Computed values

1. Ag2GaSe2I [I-4m2]: r2SCAN+rVV10 total magnetic moment per atom 0.00 μB per atom
2. Li2B3N3Br2 [P321]: rev-vdW-DF2 total magnetic moment per atom 0.00 μB per atom
3. LiPdAlSi [F-43m]: r2SCAN, for the best-conducting or the mean polarisation lowest plasmon energy for the electric field along the most conductive direction or averaged over directions 17.80 eV
4. BeUO4 [Cmcm]: r²SCAN volumetric mass density 7.02 g/cm^3, formation energy with respect to competing phases 78 meV atom⁻¹, atomisation energy per atom 6.51 eV atom⁻¹
5. titanium beryllium arsenide TiBeAs [P4/nmm]: r2SCAN+rVV10 total magnetic moment per atom 0.00 μB per atom
6. intermetallic Li5Ir2Sn [Pn-3m]: r²SCAN volumetric mass density 7.74 g/cm^3, atomisation energy per atom 3.39 eV atom⁻¹, DOS at E_F 0.25 per eV per atom
7. Cd2ZnSeTe2 [I-4m2]: GGA-PBE hole effective mass m_h* harmonically averaged over directions 0.144 m0
8. NiAs-type PtSn: r²SCAN formation energy -0.61 eV atom⁻¹ [lab value: formation enthalpy -117.2 kJ/mol (298 K, direct calorimetry)]
9. Dy3CuGeSe7 [P6_3]: r2SCAN, for one domain at 0 K absolute c-axis piezoelectric strain coefficient d_33 61.0 pC/N
10. RbBaBiBr2 [P4/nmm]: r2SCAN+rVV10 formation energy -1.78 eV atom⁻¹
11. rocksalt lithium chloride [Fm-3m]: GGA-PBE V/N 17.1 A^3/atom [lab value: volume 17.00 Å³/atom (diffraction)]
12. intermetallic NiRuAl [P3m1], on the lattice of NiCuAl: GGA-PBEsol in-plane ρλ product 12.80 10⁻¹⁶ Ω m², c-axis resistivity–mean free path product 10.85 10⁻¹⁶ Ω m²
13. ferric arsenate (FeAsO4) [P2_1/c]: r2SCAN+U largest local moment 3.99 Bohr magnetons, J_s 0.00 T, lowest energy among non-FM spin configurations, referenced to FM -70 meV per magnetic atom
14. VOsSb [F-43m]: PET-OMat, quasi-harmonic to first order (on a structure that the potential relaxed and DFT didn't) average linear thermal expansion coefficient at 300 K (machine-learning potential) 7.9 10⁻⁶/K, average coefficient of linear thermal expansion between 300 and 1000 K from a machine-learned interatomic potential 8.2 10⁻⁶/K, average Grüneisen parameter at 300 K from a machine-learning potential 1.91, a-axis CTE at 300 K (MLIP) 7.9 10⁻⁶/K, linear thermal expansivity parallel to b at T = 300 K (machine-learned force field) 7.9 10⁻⁶/K, thermal expansion coefficient along the c axis at 300 K from a machine-learned potential 7.9 10⁻⁶/K
15. ordered In0.5Ga0.5Se [Cm]: PBE+rVV10L calculated energy band gap 0.43 eV
16. intermetallic BaAu4In4 [I422]: r²SCAN volumetric mass density 9.63 g/cm^3, formation energy with respect to competing phases 79 meV atom⁻¹, atomisation energy per atom 3.25 eV atom⁻¹, DOS at E_F 0.27 per eV per atom
17. indium gallium tin chloride InGaSnCl6 [Pna2_1]: HSEsol formation energy -1.11 eV atom⁻¹
18. YFe2GeSi [I4mm], double counting: fixed, kelvin: 600: PBEsol+DMFT at 600 K with a fixed double counting share of the density of states projected onto magnetic ions at the poorer gap edge in dynamical mean-field theory (0 if there is no gap or a wide band sets it) 0.0 %
19. SrAu2Ge2 [P4/nmm]: r²SCAN V/N 21.5 A^3/atom [lab value: SrAu2Ge2 (I4/mmm): volume 21.05 Å³/atom (diffraction)]
20. thorium monotelluride (ThTe) [P6_3/mmc]: r²SCAN volumetric mass density 9.43 g/cm^3, atomisation energy per atom 5.27 eV atom⁻¹, DOS at E_F 0.878 per eV per atom [lab value: ThTe (CsCl type, Pm-3m): density 10.61 g/cm³ (X-ray density)]
21. rubidium lithium titanium oxide RbLi3TiO4 [P-1]: HSE calculated energy band gap 5.74 eV
22. magnesium scandium nitride Mg3ScN3 [P6_3/mmc]: r²SCAN volumetric mass density 3.14 g/cm^3, formation energy with respect to competing phases 94 meV atom⁻¹, atomisation energy per atom 4.55 eV atom⁻¹
23. ordered Mg0.5Zn0.5Se [P3m1]: GGA-PBEsol hole effective mass m_h* harmonically averaged over directions 0.344 m0, Voigt–Reuss–Hill shear modulus 19.18 GPa, polycrystalline Young's modulus (Hill) 51.53 GPa, elastic modulus C11 82.33 GPa, elastic modulus C12 43.21 GPa
24. Pb3Bi2Te2Se4 [R-3m]: HSE calculated energy band gap 0.74 eV
25. potassium sodium telluride KNaTe [Pnma]: GGA-PBE shear modulus of elasticity 10.3 GPa, elastic modulus (E) 26 GPa
26. antifluorite dipotassium sulfide: HSE calculated energy band gap 3.36 eV
27. CoO2 [I41/amd]: r²SCAN largest local moment 0.59 Bohr magnetons, J_s 0.41 T, absolute value of the spin polarization at E_F 83 %, lowest energy among non-FM spin configurations, referenced to FM 11 meV per magnetic atom
28. scheelite strontium tungstate: GGA-PBEsol (remark: doubtful) hole effective mass m_h* harmonically averaged over directions 2.406 m0
29. gold rhodium chloride Au3RhCl6 [R-3]: r²SCAN calculated energy band gap 1.30 eV
30. BaSi2S5 [C2]: r2SCAN+rVV10 volumetric mass density 3.11 g/cm^3, formation energy with respect to competing phases 22 meV atom⁻¹, atomisation energy per atom 4.67 eV atom⁻¹
31. intermetallic LiMg2Ga [Fm-3m], wavelength: 250, thickness: 10: PBE, for the best-conducting or the mean polarisation lowest plasmon energy for the electric field along the most conductive direction or averaged over directions 11.60 eV
32. HfMoCN [P3m1]: r²SCAN in-plane ρλ product 11.36 10⁻¹⁶ Ω m², c-axis resistivity–mean free path product 130.2 10⁻¹⁶ Ω m²